With DFT-r2SCAN, we obtain for a (100)-oriented Mo₅Ag surface (#10) (film thickness 10.7 Å) an electron work function of 3.85 eV.
Calculations on Na₂Lu₂B₂TeO₁₀ (#14) with DFT-r2SCAN yield a number of electrons in occupied 5s states per Te atom of 0.7, a centroid of the occupied Te 5s PDOS (E_VBM = 0) of -9.58 eV, a number of electrons in occupied 5p states per Te atom of 1.3, a centroid of the occupied Te 5p PDOS (E_VBM = 0) of -5.56 eV, a number of electrons in occupied 2p states per O atom of 5.0 and a centroid of the occupied O 2p PDOS (E_VBM = 0) of -2.41 eV.
With r2SCAN+rVV10 with HSE06 band edges, we obtain for a N atom occupying a Se lattice site in beta-indium(II) selenide (#194) an acceptor level (0/-) above Ev of 0.40 eV and an acceptor level (0/-) below Ec of 0.80 eV.
With DFT-r2SCAN, we obtain for La₂Zn₄Ga₃Al (#115) a shear modulus of elasticity of 51.0 GPa, a Young modulus of 126 GPa, a Poisson's ratio (μ) of 0.24, a ρ_calc of 6.60 g/cc, a hydrostatic bulk modulus of 79.8 GPa and a Ranganathan–Ostoja-Starzewski anisotropy index of 0.51.
With DFT-r2SCAN, we obtain for Al₃NAs₂ (#119) (+4.5% biaxial strain parallel to (001)) a min. optical phonon freq. at Γ (imag. as negative) of 101.4 1/cm, a directionally averaged lattice thermal conductivity κL at 300 K of 11.85 W/m-K, a lattice thermal conductivity perpendicular to the c axis at 300 K of 13.60 W/m-K and an average lattice thermal conductivity of the isotopically pure crystal at 300 K of 11.85 W/m-K.
With r2SCAN with HSE06 band edges, we obtain for a Cl atom occupying an O lattice site in ilmenite-type calcium metastannate (growth conditions giving the lowest defect formation energy) (remark: further charges may be stable) a formation energy in the -1 charge state with the Fermi level at the valence band maximum of 8.26 eV.
Calculations on Sr2NiWO6 (C2/m) with DFT-HSE06 yield a maximum absolute local magnetic moment on Ni (atomic-sphere integration) of 1.73 μ_B. Experiment gives Sr2NiWO6 (I4/m) an ordered moment of 1.9 μB (for Ni, give or take 0.2, at 1.5 K, by neutron diffraction, on a powder).
With PET-OMat-S (machine-learned potential), we obtain for InAl2NP2 (Imm2) a min. optical phonon freq. at Γ (imag. as negative) of 117.4 1/cm.